Simulation summary

At the r2SCAN level, Sc₂Pd₈Au [C2/m, No. 12] shows a computed fundamental gap including spin–orbit effects of 0.00 eV.
At the r2SCAN level, YbNi₂H₆ [P6/mmm, No. 191] shows a D(EF) of 0.47 per eV per atom.
According to r2SCAN, Zr₂S₃ [C2/m, No. 12] has a bulk modulus B of 84 GPa.
According to r2SCAN+U, CsTl₂CeCl₆ [P2₁/c, No. 14] has a magnetic moment of 0.1 μB per atom.
According to r2SCAN, In2S3 [P21/m] has a stiffness matrix element C44 of 11.4 GPa, a stiffness matrix element C55 of 1.8 GPa, a stiffness matrix element C66 of 16.4 GPa, a stiffness matrix element C15 of 3.5 GPa, a stiffness matrix element C25 of -2.2 GPa and a stiffness matrix element C35 of 4.1 GPa.
According to r2SCAN with HSE06 band edges, N_{S} in Er₃CuSnS₇ [P6₃, No. 173] (Wyck. 2b, frac. coords. 1/3 2/3 0.82) (remark: further charges may be stable) has a 0–0 transition energy for electron capture starting from charge state 0 of 1.66 eV, a Franck–Condon relaxation energy on electron trapping by the 0 charge state of 0.40 eV, a mean energy of the phonons coupled to electron capture by a center of charge 0 of 24 meV, a S (Huang–Rhys, lower bound) for e⁻ capture at q = 0 of 16.6, a classical activation energy for non-radiative electron capture by a centre of charge 0 of 0.98 eV and an emission maximum assuming radiative electron capture by a center of charge 0 of 1.26 eV.
At the r2SCAN level, SrAu5 [P6/mmm] shows a percent expansion of the a axis for 1% volume expansion of 0.43 and a percentage change in lattice constant c for a volume change of 1% of 0.14.
At the r2SCAN+D3(BJ)+SOC level, an ultrathin sheet of HgTeCl [P1̄, No. 2] (2L) shows an electron band mass of 0.28 m_0.
According to r2SCAN with HSE06 band edges, Va_{Mg} in strontium magnesium molybdenum oxide [I4/m, No. 87] (remark: further charges may be stable) has a (2+/4+) defect level above the top of the valence band of 1.17 eV, a (2+/4+) defect level below the bottom of the conduction band of 2.37 eV and a (2−/2+) defect level below the bottom of the conduction band of 2.23 eV.
According to r2SCAN, gold diantimonide [Pa3̄, No. 205] has a superconducting gap Δ of 0.019 meV, a superconducting London penetration depth of 48 nm, a coherence length of 6300 nm, a renormalized Sommerfeld coefficient γ0(1 + λep) of 3.7 mJ/(K² mol of formula units), a density of states at the Fermi level for both spins of 0.38 per eV per atom and a ħΩ_p of 4.9 eV.
At the r2SCAN level, Sc2HfSe4 [Cmmm] shows a total DOS at the Fermi energy calculated with SOC of 0.47 per eV per atom.
At the r2SCAN+rVV10 level, stannous hydroxychloride [C2/m, No. 12] shows a hull distance of 23 meV per atom, an atomisation energy per atom of 3.71 eV atom⁻¹, a density of 4.16 g cm⁻³ and a spin-orbit-corrected formation energy per atom of -1.213 eV atom⁻¹.
According to r2SCAN, CuCo₅Se₈ [F4̄3m, No. 216] has a bulk modulus B of 96 GPa.
According to r2SCAN, moganite (SiO2) [C2/c] (at 300 K) has a median group velocity vg of the heat carriers in the most thermally resistive direction of 1.9 km s⁻¹ and a τ_median of heat carriers along the axis of smallest κ of 2.4 ps.
At the r2SCAN level, LiAcMgSe3 [P21/m] shows a Li–Se nearest-neighbor distance of 2.45 angstrom, a Mg–Se nearest-neighbor distance of 2.68 angstrom and an Ac–Se nearest-neighbor distance of 3.10 angstrom.
According to r2SCAN with hybrid band edges, the Al₀.₇Ca₀.₃O₁.₃₅–4H-SiC interface (remark: a learned potential made the glass) has a valence band discontinuity (barrier for holes from 4H-SiC into Al₀.₇Ca₀.₃O₁.₃₅) of 2.831 eV.
At the HSE06 level, C₇H₃Br₂NO [P1̄, No. 2] shows a computed Eg (direct) of 4.34 eV and a computed fundamental gap including spin–orbit effects of 4.28 eV.
At the r2SCAN level, Mg₂PdBi [P4/mmm, No. 123] shows a principal EFG component Vzz at the Mg site of 0.63 ×10²¹ V/m², an EFG asymmetry (Mg) of 0.00, a Mg quadrupolar coupling magnitude of 3.04 MHz, a position of the highest-frequency peak in the magnesium NQR spectrum of 0.912 MHz, a principal EFG component Vzz at the Pd site of 3.64 ×10²¹ V/m² and an EFG asymmetry (Pd) of 0.00.
According to r2SCAN, YMgPt₂Ga₄ [Amm2, No. 38] has a stiffness matrix element C11 of 128 GPa, a stiffness matrix element C12 of 102 GPa, a stiffness matrix element C13 of 76.4 GPa, a stiffness matrix element C22 of 194 GPa, a stiffness matrix element C23 of 73.2 GPa and a stiffness matrix element C33 of 182 GPa.
In experiments on GeAs (monoclinic layered, C2/m), the band gap is 0.8 eV (single crystal, 77 K, scanning tunnelling spectroscopy). According to HSE06, germanium monoarsenide [P6₃/mmc, No. 194] has a computed electronic band gap of 0.6 eV.
According to r2SCAN, Ca₂Si₉B₃₆C [Cm, No. 8] (evaluated at temperature T = 300 K) (remark: metallic, and in good metals electrons carry most of the heat; the lattice part leaves out scattering by electrons, so may be too high) has a phonon thermal conductivity along the a axis of 34 W/(m K), a κph ∥ b of 27 W/(m K) and a lattice thermal conductivity κl in the c direction of 34 W/(m K).
According to LDA, Bi_{Mn} in cubic perovskite caesium manganese chloride (on 1 of 8 sublattice sites) (remark: doubtful: it includes the strain energy of another functional's geometry) has a substitution energy E_sub of 1.8 eV.
At the PBEsol level, BeZn₂SeTe₂ [Imm2, No. 44] shows an electron band mass of 0.40 m_0.
According to LDA (VWN), Ag₂BiSbS₂Cl₄ [Amm2, No. 38] has a computed minimum direct band gap of 0.771 eV.
According to r2SCAN, Y₅Si [C2/m, No. 12] has an E_form of -0.1 eV atom⁻¹.
According to r2SCAN+rVV10, Cs₃Zn(NO₃)I₄ [Pnma, No. 62] has a principal EFG component Vzz at the Zn site of 0.98 ×10²¹ V/m², an EFG asymmetry (Zn) of 0.35, a Zn quadrupolar coupling magnitude of 2.89 MHz, a position of the highest-frequency peak in the zinc NQR spectrum of 0.847 MHz, a principal EFG component Vzz at the N site of -0.159 ×10²¹ V/m² and an EFG asymmetry (N) of 0.15.
According to r2SCAN+rVV10, MnInAlTe₄ [I4̄, No. 82] (evaluated at temperature T = 600 K) has a κph of 1.6 W/(m K), a κ_lat without phonon-isotope scattering of 1.6 W/(m K), a lattice thermal conductivity of a polycrystal with 100 nm grains of 1.1 W/(m K), a thermal diffusivity α (lattice only) of 1.3 mm²/s, a CV per unit volume of 1.23 MJ/(m³ K) and a heat-capacity-weighted relative anharmonic linewidth (% of phonon frequency) of 3.1.
At the r2SCAN+rVV10 level, C₁₁H₁₀Cl₂N₂O₉ [P2₁2₁2, No. 18] shows a mh* along a of 15 m_0 and a hole effective mass along the c axis of 43 m_0.
According to r2SCAN+U, TlCoInF₆ [C2/m, No. 12] has a hull distance of 30 meV per atom, a density of 5.18 g cm⁻³ and a spin-orbit-corrected formation energy per atom of -2.446 eV atom⁻¹.
At the r2SCAN level, BaZn₂ [Imma, No. 74] shows a shear elastic modulus of 8.7 GPa, a Young's modulus (Y) of 24.0 GPa, a ν of 0.37, a density of 5.76 g cm⁻³, a bulk modulus (K) of 31.0 GPa and a universal elastic anisotropy (AU) of 2.0.
At the r2SCAN level, Cs₂Mg₂W₃O₁₂ [P2₁3, No. 198] shows a bulk modulus B of 44 GPa.
According to r2SCAN+rVV10, Ag₂SbS₃ [Imm2, No. 44] has a computed electronic band gap of 0.0 eV.